Computed values

r²SCAN+U+rVV10 predicts that Fr3FeCl5 (I4/mcm) has an absolute local spin moment on Fe including SOC of 3.48 Bohr magnetons and a net spin moment μ_S from a spin-orbit calculation of 4.00 μB per formula unit.
r2SCAN gives CuScOS (R-3m) (300 K) a size of cubic forces relative to harmonic forces in per cent for classical thermal motion of 18, a percent 4-phonon contribution to τ⁻¹ of heat-carrying phonons of 14 and a percentage contribution of tunneling to thermal conductivity of 11.
PBEsol predicts that BaCu2S2 (I41/amd) (biaxially strained by -3% in the (001) plane, cell otherwise fixed) (remark: doubtful) has an orientationally averaged electronic relative permittivity ε_r,∞ of 6.696 and a zero-frequency electronic refractive index (directional average) of 2.588.
r2SCAN predicts that SmIrSi3 (I4mm) has an interband contribution to ε_2 at 3 eV of 18 and an interband contribution to ε_2 at 5 eV of 8.4.
r2SCAN predicts that RhPd6Zn5 (Cmmm) has a Rh 4d electron count per atom (filled states) of 8.6, a barycentre of the filled part of the Rh 4d band referenced to the Fermi energy of -1.76 eV, a Pd 4d electron count per atom (filled states) of 9.5, a barycentre of the filled part of the Pd 4d band referenced to the Fermi energy of -3.05 eV, a Zn 3d electron count per atom (filled states) of 10 and a barycentre of the filled part of the Zn 3d band referenced to the Fermi energy of -7.25 eV.
r2SCAN predicts that the Sr7Al6ZrO18(14-50) surface (R-3) has a surface energy σ of 1.30 J/m^2.
rVV10 gives C8H6N2O2Se4 (P-1) (+1.6% isotropic strain within the (100) plane) a computed smallest valence-to-conduction band gap at the same k-point of 0.664 eV.
r²SCAN+rVV10 with HSE06 band edges gives H(i) in AgCd2InS4 (I-42m) (under the most favorable growth conditions for the defect) (remark: further charges may be stable) a defect formation energy with E_F halfway between the VBM and CBM of 1.07 eV.
r2SCAN predicts that ordered AgGa0.5Al0.5 (R3m) has a g(E_F) of 0.29 per eV per atom.
r2SCAN gives Ba4Mn2TiSnO11 (P42/mmc) a maximum on-site magnetic moment of 3.23 Bohr magnetons, a μ_0M_s of 0.00 T and an energy advantage of parallel spin alignment over the best alternative arrangement of -13 meV per magnetic atom.
PBEsol predicts that Pm3Er (P63/mmc) has a bulk elastic modulus of 39 GPa.
r2SCAN predicts that Mn4NiAuN2 (P-6m2) has a bulk elastic modulus of 143 GPa.
r2SCAN predicts that Mg8Co (I4/mmm) has a normalized volume derivative of the magnetic moment, (V/M)(dM/dV) of 0.58 and a bulk modulus of 41.0 GPa.
r2SCAN gives hilgardite-type Ca2B5O9Br a m_e* along a of 0.63 mₑ, a b-axis electron effective mass of 0.64 mₑ and a m_e* along c of 0.70 mₑ.
HSE06 gives Mo(Si) in HfSiO4 glass (remark: this method missed its lab check; a learned potential made the glass) a σ of the vertical level E − E_V over sites, q = +2 → +1 of 0.34 eV, a σ of the vertical level E − E_V over sites, q = +1 → +2 of 0.18 eV, a σ of the vertical level E − E_V over sites, q = +1 → 0 of 0.21 eV, a σ of the vertical level E − E_V over sites, q = 0 → +1 of 0.39 eV, a σ of the vertical level E − E_V over sites, q = 0 → -1 of 0.15 eV and a σ of the vertical level E − E_V over sites, q = -1 → 0 of 0.48 eV.
r2SCAN gives AgCu2F6 (P21/c) a distance between the nearest copper and fluorine atoms of 1.89 Å and a distance between the nearest silver and fluorine atoms of 2.09 Å.
r²SCAN+rVV10 gives Hg2NBr (bromide of Millon's base) (P63/mmc) a conduction-band effective mass of 0.30 mₑ.
HSE06 + SOC predicts that mobile electrons in 1T-hafnium disulfide has a Seebeck coefficient S at T = 300 K and doping concentration 1e+18 cm⁻³ of -605 μV K⁻¹, a Seebeck coefficient S at T = 300 K and doping concentration 1e+19 cm⁻³ of -408 μV K⁻¹, a Seebeck coefficient S at T = 300 K and doping concentration 1e+20 cm⁻³ of -221 μV K⁻¹ and a Seebeck coefficient S at T = 300 K and doping concentration 1e+21 cm⁻³ of -84 μV K⁻¹.
r²SCAN+U gives Li5CrBr4Cl4 (Cmmm) a T_CW of -3.4 K.
r²SCAN+rVV10 predicts that RbCuThS3 (Cmcm) (300 K) has a size of cubic forces relative to harmonic forces in per cent for classical thermal motion of 21, a percent 4-phonon contribution to τ⁻¹ of heat-carrying phonons of 17 and a percentage contribution of tunneling to thermal conductivity of 7.
HSE06 + SOC gives mobile electrons in Mg2ZnCrN4 (I-42m) a Seebeck coefficient S at T = 600 K and doping concentration 1e+18 cm⁻³ of -601 μV K⁻¹, a Seebeck coefficient S at T = 600 K and doping concentration 1e+19 cm⁻³ of -404 μV K⁻¹, a Seebeck coefficient S at T = 600 K and doping concentration 1e+20 cm⁻³ of -216 μV K⁻¹ and a Seebeck coefficient S at T = 600 K and doping concentration 1e+21 cm⁻³ of -77 μV K⁻¹.
Experimentally, TlAgTe (Pnma) has a formation enthalpy of -62.8 kJ/mol (298 K, EMF). r²SCAN+rVV10 gives TlAgTe (Pnma) a ΔE_f of -0.24 eV/atom.
r²SCAN with HSE06 band edges predicts that Cr(Ga) in Ca3Ga2P4 (C2/c) has a ZPL position for electron capture by a center of charge 0 of 1.03 eV, a Franck–Condon shift for electron capture at charge 0 of 0.27 eV, a mean phonon energy ħω for electron capture at q = 0 of 32 meV, a Huang–Rhys factor (lower bound) for electron capture in the 0 charge state of 8.6, a classical barrier height E_b for radiationless electron capture at defect charge 0 of 0.53 eV and a peak emission energy E_em for electron capture at charge 0 (if radiative) of 0.76 eV.
r2SCAN predicts that BAl2As2Sb (Pm) has a lowest ω_opt(Γ) (< 0 if imaginary) of 71.34 cm⁻¹.